Computed values

compound; space group; system; functional; result; experimental value
B1 MgS; -; temperature: 300, grain: 20; r2SCAN+rVV10; "lattice thermal conductivity along the most conductive direction at 300 K (BTE, r2SCAN) 19.00 W m⁻¹ K⁻¹; isotropic average of the lattice thermal conductivity tensor at 300 K without isotopic disorder (phonon Boltzmann equation, r2SCAN meta-GGA) 20.11 W m⁻¹ K⁻¹; τ_4ph⁻¹/τ_tot⁻¹ for heat-carrying modes (r2SCAN-BTE, T = 300 K) 20.3 %; Λ at κ_cum/κL = 0.5 (r2SCAN phonon BTE, 300 K) 20.3 nm; phononic thermal conductivity κph parallel to the crystallographic a axis at 300 K from the BTE at the r2SCAN level 19.00 W m⁻¹ K⁻¹; lattice thermal conductivity along the b axis at 300 K (BTE, r2SCAN) 19.00 W m⁻¹ K⁻¹"; -
Cu1 Nb1 O3; P2₁/c, #14; (001) slab, top layer a half layer of Cu₂O₂, then 2 O, Nb, Nb, 2 O and Cu₂O₂, from the bulk band edges; r2SCAN; surface ionisation energy 5.37 eV; -
Ca1 Cu1; Pm3̄m, #221; lattice fixed to that of CaZn; LDA; "density of electronic states g(E) within roughly 0.2 eV on either side of the Fermi level 0.764 states/eV per atom; average Fermi velocity 5.932 10⁵ m/s"; -
Co1 Ni2 Zr1; P4/mmm, #123; -; r2SCAN; "electric field gradient (EFG) Vzz at zirconium nuclei -0.60 ×10²¹ V/m²; electric field gradient asymmetry η at the zirconium nucleus 0.00; magnitude of e²qQ/h at the Zr site 2.57 MHz; Zr NQR frequency ν_NQR (highest line) 0.770 MHz; electric field gradient (EFG) Vzz at cobalt nuclei -0.97 ×10²¹ V/m²; electric field gradient asymmetry η at the cobalt nucleus 0.00"; -
C₈H₇NdO₉; P1̄, #2; -; r2SCAN+rVV10; "elastic tensor component C11 95.0 GPa; elastic tensor component C12 16.3 GPa; elastic tensor component C13 16.6 GPa; elastic tensor component C22 70.0 GPa; elastic tensor component C23 39.1 GPa; elastic tensor component C33 58.4 GPa"; -
Cu1 Sb3 Zr2; P4̄m2, #115; under biaxial strain of +2% in the (001) plane; PBEsol; volume per atom 21.9 Å^3/atom; unstrained Cu1 Sb3 Zr2 (P-4m2): volume 22.51 Å³/atom (diffraction)
Ni2B; I4/mcm; -; PET-OMAD-S (machine-learned potential); softest optical mode frequency at q = 0 (negative if unstable) 150.5 cm-1; -
MnCoZn4; P4/mmm; -; PET-OMat-S (machine-learned potential); softest optical mode frequency at q = 0 (negative if unstable) 72.92 cm-1; -